Simulation summary

tetragonal MnTcF6 (P4_2nm) by r²SCAN -> theoretical least direct gap 2.10 eV
rhombohedral SbI3 (R-3) by HSE -> theoretical least direct gap 2.61 eV; vs experiment: band gap = 2.2 eV
trigonal Li2BaSrN2 (P-3m1) by HSE -> theoretical least direct gap 1.77 eV
triclinic La2Zr3O9 (P-1) by HSE -> theoretical least direct gap 5.43 eV
trigonal Cs3Sn2I9 (P3m1) by HSE -> theoretical least direct gap 0.40 eV
orthorhombic LiSbSe2 (Fdd2) by HSE -> theoretical least direct gap 0.90 eV, density 5.03 g/cm³, energy above competing phases 2 meV/atom
monoclinic AuTaO4 (C2/c) by r²SCAN -> theoretical least direct gap 1.68 eV
C2NS2Cl3 (P-1) by r2SCAN+D4 -> theoretical least direct gap 1.71 eV
hexagonal RbCa(CO3)F (P-6m2) by HSE -> theoretical least direct gap 6.15 eV
orthorhombic CdAlSbTe (Pca2_1) by r²SCAN -> theoretical least direct gap 1.57 eV
tetragonal RbFeZnAs2 (I-4m2) by r2SCANh -> theoretical least direct gap 1.09 eV, density 4.93 g/cm³
orthorhombic Bi2O3 (Pnma) by GGA-PBE -> theoretical least direct gap 1.96 eV; vs experiment: Bi2O3 (β, tetragonal, P-421c): band gap = 2.58 eV
orthorhombic LuNbO4 (Cmm2) by HSE -> theoretical least direct gap 4.76 eV
monoclinic Tl2CO3 (C2/m) by HSE -> theoretical least direct gap 4.02 eV
sulvanite Cu3NbSe4 by HSE -> theoretical least direct gap 2.74 eV; vs experiment: smallest direct gap = 2.45 eV (powder, optical absorption)
trigonal BiGeSBr3 (P3m1) by HSE -> theoretical least direct gap 2.40 eV
triclinic Li5Al3V2O10 (P1) by r2SCAN+U -> theoretical least direct gap 1.47 eV
tetragonal SrB3O5Cl (P-42_1m) by HSE -> theoretical least direct gap 6.49 eV
K2HgSnSe4 (I-42m) by GGA-PBE -> theoretical least direct gap 1.51 eV
tetragonal Rb3TiF6 (I4/mmm) by r2SCAN+U -> theoretical least direct gap 2.00 eV
monoclinic BaZr2F10 (C2/c) by PBE0 -> theoretical least direct gap 9.76 eV, density 3.23 g/cm³; vs experiment: BaZr2F10 (β): density = 4.35 g/cm³
RbAu3S2 (P-3m1) by HSE -> theoretical least direct gap 2.73 eV
hexagonal Tl3BO3 (P6_3/m) by r2SCAN+rVV10 -> theoretical least direct gap 1.78 eV
trigonal Ge2Sb2Se3S2 (P-3m1) by HSE -> theoretical least direct gap 0.32 eV, theoretical band gap with spin-orbit coupling 0.24 eV
monoclinic NaTm(SO4)2 (P2_1/m) by HSE (remark: 4f levels left out) -> theoretical least direct gap 8.04 eV
H3IO2 (P1) by PBE+D3 -> theoretical least direct gap 1.16 eV
monoclinic ordered ThTe0.5Se2.5 (Pm) by HSE -> theoretical least direct gap 1.54 eV
Cs2PtTe (P-3m1) by HSE -> theoretical least direct gap 1.87 eV
β-TeO3 by HSE -> theoretical least direct gap 3.01 eV, density 6.32 g/cm³, energy above competing phases -15 meV/atom; vs experiment: density = 5.08 g/cm³ (288 to 298 K)
rhombohedral Cs3Er2F9 (R3m) by HSE (remark: 4f levels left out) -> theoretical least direct gap 8.98 eV
CsRbBr6 (R-3m) by HSE -> theoretical least direct gap 3.25 eV
rhombohedral AgBiSe2 by HSE -> theoretical least direct gap 1.39 eV